Within PET-MAD-S 1.6 (machine-learned potential), SiTaC2 in R-3m, No. 166 is found to have a bulk modulus B of 262 GPa.
Within DFT (PBEsol), Mg2Ni3B in R-3m is found to have a bulk modulus B of 153 GPa.
Within r2SCAN+rVV10, AgScSe2 in R-3m is found to have a bulk modulus B of 73 GPa.
TiOF2 in P4mm was studied in r2SCAN+rVV10, where its bulk modulus B equals 108 GPa.
zinc-blende GaSb (-2% biaxial strain parallel to (001)) was studied in DFT (PBEsol), where its bulk modulus B equals 58 GPa. As measured, unstrained GaSb (F-43m) has a bulk modulus of 56.14 GPa (298 K, isothermal).
AlGa2Sb3 in P3m1, No. 156 was studied in PET-OMAD-S (machine-learned potential), where its bulk modulus B equals 48 GPa.
AlB2-type TiB2 in P6/mmm was studied in PET-OMAD-S (machine-learned potential), where its bulk modulus B equals 242 GPa. When it is measured, the bulk modulus is 244 GPa.
Within DFT (PBEsol), perovskite AlTi3C is found to have a bulk modulus B of 163 GPa. In experiments on it, the bulk modulus is 140.4 GPa (powder).
Sc2BiGdO6 in Pmn21, No. 31 was studied in DFT (r2SCAN), where its bulk modulus B equals 163 GPa.
Within DFT (r2SCAN), Be18Co2Fe2Mo in Fd-3m, No. 227 is found to have a bulk modulus B of 148 GPa.
TiCoPtAl in Pmmm was studied in DFT (PBE), where its bulk modulus B equals 164 GPa.
GaAuMg in Pnma, No. 62 was studied in DFT (r2SCAN), where its bulk modulus B equals 88 GPa.
B3 BeSe was studied in DFT (PBEsol), where its bulk modulus B equals 79 GPa. When it is measured, the bulk modulus is 92.2 GPa.
ordered Zn0.5Cd0.5Se in P-4m2, No. 115 was studied in DFT (PBEsol), where its bulk modulus B equals 58 GPa.
gamma-TiAl in P4/mmm was studied in DFT (PBE), where its bulk modulus B equals 115 GPa. Experimentally, TiAl (γ, P4/mmm) has a bulk modulus of 110 GPa (298 K).
Within DFT (r2SCAN), BeScSi in P-6m2, No. 187 is found to have a bulk modulus B of 105 GPa.
Zn2B2O5 in P-1, No. 2 was studied in DFT (r2SCAN), where its bulk modulus B equals 136 GPa.
body-centered cubic W was studied in PET-OMAD-S (machine-learned potential), where its bulk modulus B equals 295 GPa. When it is measured, the bulk modulus is 312 GPa.
Within DFT (PBE), Al3V2TaB3 in Cmcm, No. 63 is found to have a bulk modulus B of 178 GPa.
m-NbLaO4 (under 12 GPa) was studied in PET-OMAD-S (machine-learned potential), where its bulk modulus B equals 163 GPa. In experiments on NbLaO4 (C2/c), the bulk modulus is 111 GPa (high-pressure study to 3.3 GPa).
Within DFT (r2SCAN), ZnPd2P in Pmn21, No. 31 is found to have a bulk modulus B of 141 GPa.
Within DFT (r2SCAN), ordered Ba0.75Sr0.25O in Pm-3m, No. 221 is found to have a bulk modulus B of 79 GPa.
Within r2SCAN+rVV10, Cs4UO5 in I4/m is found to have a bulk modulus B of 21 GPa.
VO2 in Pca21, No. 29 was studied in r2SCAN+U, where its bulk modulus B equals 234 GPa. In the lab, VO2 (monoclinic M1, P21/c) shows a bulk modulus of 213 GPa (300 K, high-pressure powder XRD).